Simulation summary

Formula; Space group; Case; Theory; Energy of formation [eV per atom]; experimental value
3C-carborundum; F-43m; -; HSE06; -0.28; formation enthalpy = -65.3 kJ/mol, or -0.338 eV/atom (cubic, beta, 298.15 K)
β-GaO(OH); Pmn21; -; optB86b-vdW; -1.65; GaO(OH) (Pnma): formation enthalpy = -705.1 kJ/mol (powder, from solubility measurements and heat-capacity entropy)
Ba2PbTiO6; Fm-3m; -; r²SCAN; -2.66; -
KYCu2P2; P-3m1; -; r²SCAN; -0.86; -
MgCrF6; R-3; -; GGA-PBE; -2.87; -
Bi2Ni3Mn2O12; R-3; -; r²SCAN; -1.28; -
LaOs2Ga2B; P4/mmm; -; r²SCAN; -0.56; -
In4TeSe2S; -; sheet; r²SCAN; -0.61; -